Computed values

[HSE06] Cr2Si2O7 [C2/m]: calculated least direct gap = 4.72 eV
[HSE06] Sc2MoO6 [P4_2/mnm]: calculated least direct gap = 3.16 eV, calculated band gap with spin-orbit coupling = 3.14 eV, density = 4.49 g/cm³, energy above competing phases = 98 meV/atom
[HSE06] Rb4GaBr7 [C2]: calculated least direct gap = 3.74 eV, calculated band gap with spin-orbit coupling = 3.67 eV
[HSE06] BaAuPuS3 [Cmcm]: calculated least direct gap = 1.93 eV
[HSE06] LiIn2AsSe2 [I-4m2]: calculated least direct gap = 1.46 eV, calculated band gap with spin-orbit coupling = 1.34 eV, calculated least direct gap with spin-orbit coupling = 1.34 eV
[HSE06] Na8Li(CN2)3(N3)3 [Pm-3m]: calculated least direct gap = 4.17 eV
[PBE0] Cs2Rb3KTa2O8 [R3]: calculated least direct gap = 5.67 eV, density = 4.51 g/cm³, energy above competing phases = 19 meV/atom
[HSE06] Rb3Pu3SnSe8 [R-3m]: calculated least direct gap = 0.05 eV
[r2SCAN] Sr2ScTaO6 [C2/m]: calculated least direct gap = 4.01 eV, calculated band gap with spin-orbit coupling = 3.90 eV
[HSE06] Fr3Mg2H7 [I4/mmm]: calculated least direct gap = 4.19 eV, calculated band gap with spin-orbit coupling = 3.59 eV, calculated least direct gap with spin-orbit coupling = 4.17 eV
[HSE06] Nd2TiO5 [Pnma] (remark: 4f levels left out): calculated least direct gap = 5.27 eV
[HSE06] C10H16ClN3O3 [P-1]: calculated least direct gap = 2.61 eV, calculated band gap with spin-orbit coupling = 2.61 eV
[r2SCAN+rVV10] Sr2SnTe3 [Immm]: calculated least direct gap = 1.43 eV, calculated band gap with spin-orbit coupling = 1.30 eV
[HSE06] NaLi2CoH6 [P-3m1]: calculated least direct gap = 4.32 eV, calculated band gap with spin-orbit coupling = 4.15 eV
[HSE06] ZnBe2S3 [Imm2]: calculated least direct gap = 4.11 eV
[r2SCAN] K2RhO2F [P-3m1]: calculated least direct gap = 2.15 eV
[r2SCAN+rVV10] C12H14Cl4N4O2Pt [P-1]: calculated least direct gap = 1.78 eV, calculated band gap with spin-orbit coupling = 1.50 eV
[HSE06] Ag5GaBr8 [I-4m2]: calculated least direct gap = 2.98 eV, calculated band gap with spin-orbit coupling = 2.79 eV
[HSE06] PmCl2F [R3m] (remark: 4f levels left out): calculated least direct gap = 5.87 eV
[LC-ωPBE] AgBiP2S6 [P-1], r2SCAN+rVV10 optimized structure: calculated least direct gap = 6.65 eV [measured: band gap = 1.7 eV (powder, 295 K, diffuse reflectance)]
[HSE06] NiTi2O5 [Cmcm]: calculated least direct gap = 3.33 eV
[HSEsol] Cd4Se3S [Pmn2_1]: calculated least direct gap = 1.62 eV, calculated band gap with spin-orbit coupling = 1.51 eV, density = 5.51 g/cm³, energy above competing phases = 2 meV/atom
[HSE06] Ca5Si2O8(SO4) [Pnma]: calculated least direct gap = 6.22 eV, calculated band gap with spin-orbit coupling = 6.20 eV
[HSE06] RbNpVCl6 [P-31c]: calculated least direct gap = 3.80 eV
[HSE06] Rb2NbBr5Cl [I4mm]: calculated least direct gap = 1.53 eV
[r2SCAN] Rb3Li2GaMo4O16 [I-42d]: calculated least direct gap = 4.54 eV
[r2SCAN] CuScS2 [P6_3mc]: calculated least direct gap = 1.69 eV [measured: CuScS2 (P3m1): smallest direct gap = 2.3 eV (optical absorption)]
[GW (G0W0@r2SCAN)] Bi2AsS2 [C2/m]: calculated least direct gap = 0.76 eV, quasiparticle weight at valence top = 0.77, quasiparticle weight at conduction bottom = 0.79
[HSE06] Pt2TcO6 [P-31m]: calculated least direct gap = 2.22 eV
[r2SCAN+U] FeNb3(PO4)6 [R3]: calculated least direct gap = 3.31 eV
[HSE06] AgF2 [Pbcn]: calculated least direct gap = 2.61 eV [measured: AgF2 (alpha-AgF2, Pbca): band gap = 2.2 eV (ceramic, spectroscopic ellipsometry)]
[HSE06] SmBr2F [R3m] (remark: 4f levels left out): calculated least direct gap = 4.95 eV, calculated band gap with spin-orbit coupling = 4.66 eV